Calculations on Sn3Se4Te2 in P3m1 (at 3 GPa) with r²SCAN+D3(BJ) yield a lowest ω_opt(Γ) (< 0 if imaginary) of 24.23 cm⁻¹.

With PET-MAD-S 1.6 (machine-learned potential), we obtain for LuHfZr2N in P4/mmm a lowest ω_opt(Γ) (< 0 if imaginary) of 118.4 cm⁻¹.

Calculations on monoclinic SnSi4O9 in C2 (keeping the SnGe4O9 lattice) with r²SCAN yield a lowest ω_opt(Γ) (< 0 if imaginary) of 47.89 cm⁻¹, an average electronic part of the relative permittivity of 3.151 and a mean long-wavelength refractive index of 1.775.

Calculations on hcp gold in P6_3/mmc with LDA yield a lowest ω_opt(Γ) (< 0 if imaginary) of 40.38 cm⁻¹.

Calculations on wurtzite AlAs in P63mc (+1.2% uniaxial strain along [0001]) with GGA-PBEsol yield a lowest ω_opt(Γ) (< 0 if imaginary) of 68.66 cm⁻¹, a directionally averaged lattice thermal conductivity κ_L at room temperature of 60.10 W/m·K, an in-plane (⊥ c) lattice thermal conductivity at room temperature of 59.87 W/m·K, a c-axis lattice thermal conductivity at room temperature of 60.55 W/m·K and a κ_l,avg (300 K, no isotope scattering) of 60.10 W/m·K. Measurements on unstrained AlAs (F-43m) find a thermal conductivity of 91 W/(m K) (300 K, handbook value) and a thermal conductivity of 98 W/(m K) (300 K).

With MACE-MPA-0 (machine-learned potential), we obtain for TaAuNi2 in I4/mmm a lowest ω_opt(Γ) (< 0 if imaginary) of 93.64 cm⁻¹.

With GGA-PBEsol, we obtain for Ca2Zn2SiGe in P-6m2 a lowest ω_opt(Γ) (< 0 if imaginary) of 58.33 cm⁻¹.

With GGA-PBEsol, we obtain for scheelite-type yttrium orthovanadate (+2% axial strain along [001] at fixed cross-section) a lowest ω_opt(Γ) (< 0 if imaginary) of 142.9 cm⁻¹, an average electronic part of the relative permittivity of 5.007, a mean long-wavelength refractive index of 2.238 and a n_e − n_o of -0.103. Experiment gives unstrained YVO4 (I41/amd) a refractive index of 1.97 (at 800 nm) and a size of the birefringence of 0.2268 (single crystal, at 589 nm, positive uniaxial).

Calculations on tetragonal calcium fluoroberyllate (CaBeF4) in I4_1/a (+1.8% shear, axes [110] and [001]) with GGA-PBEsol yield a lowest ω_opt(Γ) (< 0 if imaginary) of 140.0 cm⁻¹, an average electronic part of the relative permittivity of 2.254 and a mean long-wavelength refractive index of 1.502. Experiment gives unstrained CaBeF4 (I41/amd) a refractive index of 1.388 (at 589 nm, least principal value).

Calculations on cubic AgSn2 in Fm-3m ((111) plane strained biaxially by +0.8%) with HSEsol yield a lowest ω_opt(Γ) (< 0 if imaginary) of 90.69 cm⁻¹.

With GGA-PBEsol, we obtain for Zn5S2Se2Te in R3m (+3% biaxial strain in the (10-10) plane) a lowest ω_opt(Γ) (< 0 if imaginary) of 34.88 cm⁻¹.

With GGA-PBEsol, we obtain for trigonal Ta2VSiC4 in P3m1 a lowest ω_opt(Γ) (< 0 if imaginary) of 68.33 cm⁻¹.